{"compound": "Li₅Ni₄AlO₁₀", "space_group": "P1, no. 1", "method": "HSE06", "computed band gap [eV]": 2.23}
{"compound": "perite (PbBiO₂Cl)", "system": "geometry: r2SCAN", "experiment": "optical gap = 2.45 eV (at an unstated temperature, by diffuse reflectance, on a powder)", "method": "HISS", "computed band gap [eV]": 3.55}
{"compound": "AlSn₂NbO₆", "space_group": "Amm2, no. 38", "method": "HSE06@PBE", "computed band gap [eV]": 2.83}
{"compound": "YbOs₂P₂", "space_group": "I4/mmm, no. 139", "method": "HSE06", "computed band gap [eV]": 0.00}
{"compound": "Mo5SSe4Te5", "space_group": "P3m1", "method": "HSE06", "computed band gap [eV]": 0.00}
{"compound": "MnNbPdSe4", "space_group": "Cm", "method": "HSE06", "computed band gap [eV]": 0.00}
{"compound": "Ga4AlSb5", "space_group": "Cm", "system": "+1.5% uniaxial strain along [0001], other dimensions held", "experiment": "Al0.2Ga0.8Sb (alloy, F-43m): band gap = 0.94 eV (300 K, cast ingot, p-type 8.6e17 to 2.8e18 cm-3, optical)", "method": "TPSS", "computed band gap [eV]": 0.15}
{"compound": "Tl₂ZrCl₄IBr", "space_group": "Cm, no. 8", "system": "under biaxial strain of +3% in the (001) plane", "method": "LDA", "computed band gap [eV]": 2.41}
{"compound": "Cs2KAs", "space_group": "P63/mmc", "method": "r²SCAN+rVV10", "computed band gap [eV]": 0.38}
{"compound": "chalcopyrite CuInSe₂", "space_group": "I4̄2d, no. 122", "system": "+2.4% equibiaxial strain in (110), other strain components zero", "experiment": "unstrained CuInSe2 (I-42d): band gap = 1.0 eV", "method": "PBEsol+D3(BJ)+U", "computed band gap [eV]": 0.00}
{"compound": "Pd4AuSn", "space_group": "C2/m", "system": "-1.5% uniaxial strain along [001]", "method": "HSE06", "computed band gap [eV]": 0.00}
{"compound": "LiIn2S3Br", "space_group": "R-3m", "method": "HSE06", "computed band gap [eV]": 2.72}
{"compound": "Cu6TaVSe8", "space_group": "P-4m2", "method": "HSE06", "computed band gap [eV]": 1.84}
{"compound": "Cs₆Rb₂HfSnO₈", "space_group": "P2₁, no. 4", "system": "start: r²SCAN", "method": "GW (G0W0 from r²SCAN)", "computed band gap [eV]": 4.85}
{"compound": "Ti11O18", "space_group": "P1", "method": "HSE06", "computed band gap [eV]": 1.45}
{"compound": "orthorhombic GeTe", "experiment": "GeTe (amorphous): optical gap = 0.5 eV (300 K, photon energy where absorption coefficient is 100 cm-1, optical absorption)", "method": "HSE06", "computed band gap [eV]": 0.60}
{"compound": "ordered Ba₀.₂₅Sr₀.₇₅NiSi", "space_group": "I4mm, no. 107", "method": "HSE06", "computed band gap [eV]": 0.00}
{"compound": "ZnTiF₆", "space_group": "R3̄, no. 148", "method": "HSE06", "computed band gap [eV]": 6.55}
{"compound": "Cd₂Pb₃S₃Se₂", "space_group": "Imm2, no. 44", "system": "with the lattice vectors of Cd₂Hg₃S₃Se₂", "method": "GW (G0W0 from r²SCAN)", "computed band gap [eV]": 0.88}
{"compound": "ordered Al₀.₅Ga₀.₅Sb", "space_group": "R3m, no. 160", "system": "m/n superlattice, m = 2, n = 2", "method": "HSE06", "computed band gap [eV]": 1.17}
{"compound": "Th3SbAs3", "space_group": "P213", "method": "HSE06", "computed band gap [eV]": 0.39}
{"compound": "CsK2RhO4", "space_group": "I-42m", "method": "HSE06", "computed band gap [eV]": 2.53}
{"compound": "KOH", "space_group": "P2₁/c, no. 14", "method": "HSE06", "computed band gap [eV]": 5.60}
{"compound": "tetragonal TlInTe₂", "experiment": "band gap = 0.86 eV (indirect)", "method": "HSE06", "computed band gap [eV]": 1.17}
{"compound": "RhPdCu₃", "space_group": "Cm, no. 8", "method": "r2SCAN", "computed band gap [eV]": 0.00}
{"compound": "Mg₂Ni₂In", "space_group": "C2/c, no. 15", "method": "r2SCAN", "computed band gap [eV]": 0.00}
{"compound": "CaMg₂F₆", "space_group": "P4₂/mnm, no. 136", "method": "HSE06", "computed band gap [eV]": 9.18}
{"compound": "Ge₂N₃H", "space_group": "Cmc2₁, no. 36", "method": "HSE06", "computed band gap [eV]": 4.56}
{"compound": "Hf₃Te₂", "space_group": "I4/mmm, no. 139", "system": "+2.25% strain along [100], no Poisson relaxation", "method": "HSE06+D3(BJ)", "computed band gap [eV]": 0.00}
{"compound": "K₂SrMgP₂", "space_group": "P4̄m2, no. 115", "method": "TASK", "computed band gap [eV]": 3.07}
{"compound": "BaRuPoO₆", "space_group": "P312, no. 149", "method": "HSE06", "computed band gap [eV]": 1.57}
{"compound": "H3F2", "space_group": "P1", "system": "at 3 GPa", "method": "HSE06+D3(BJ)", "computed band gap [eV]": 10.68}